{"formula": "CuOTi2Zr", "sg": "I4/mcm", "case": "on the lattice of ZrTi2PdO", "xc": "r²SCAN", "ρ(300 K) [μΩ-cm]": 101}
{"formula": "AsCTiW", "sg": "P-6m2", "xc": "r²SCAN", "ρ(300 K) [μΩ-cm]": 58}
{"formula": "AgLuMgPd", "sg": "F-43m", "xc": "GGA-PBEsol", "ρ(300 K) [μΩ-cm]": 14}
{"formula": "CuNb", "sg": "P4/mmm", "xc": "r²SCAN", "ρ(300 K) [μΩ-cm]": 14}
{"formula": "MgRhZr4", "sg": "P4/mmm", "xc": "r²SCAN", "ρ(300 K) [μΩ-cm]": 45}
{"formula": "Nb2P4TaW", "sg": "Pmm2", "xc": "r²SCAN", "ρ(300 K) [μΩ-cm]": 45}
{"formula": "CNTiZr", "sg": "R3m", "case": "on the lattice of HfZrCN", "xc": "r²SCAN", "ρ(300 K) [μΩ-cm]": 30}
{"formula": "CaNbO3", "sg": "Pnma", "xc": "r²SCAN", "ρ(300 K) [μΩ-cm]": 24}
{"formula": "CuMoRhW", "sg": "Pmmm", "case": "on the lattice of WMoRhPt", "xc": "GGA-PBEsol", "ρ(300 K) [μΩ-cm]": 43}
{"formula": "ScMg3B8", "sg": "P6/mmm", "xc": "GGA-PBEsol", "ρ(300 K) [μΩ-cm]": 9}
{"formula": "fluorite-type scandium dihydride", "sg": "Fm-3m", "xc": "r²SCAN", "ρ(300 K) [μΩ-cm]": 15}
{"formula": "Ru5W", "sg": "P-62m", "xc": "GGA-PBEsol", "ρ(300 K) [μΩ-cm]": 15}
{"formula": "Fe5SiB2", "sg": "I4/mcm", "xc": "GGA-PBEsol", "ρ(300 K) [μΩ-cm]": 69, "experiment": "resistivity = 120 μΩ cm (polycrystal, 295 K)"}
{"formula": "V3W", "sg": "Fm-3m", "xc": "GGA-PBEsol", "ρ(300 K) [μΩ-cm]": 12}
{"formula": "C2CdSSc4", "sg": "P-6m2", "case": "on the lattice of MgSc4C2S", "xc": "GGA-PBEsol", "ρ(300 K) [μΩ-cm]": 93}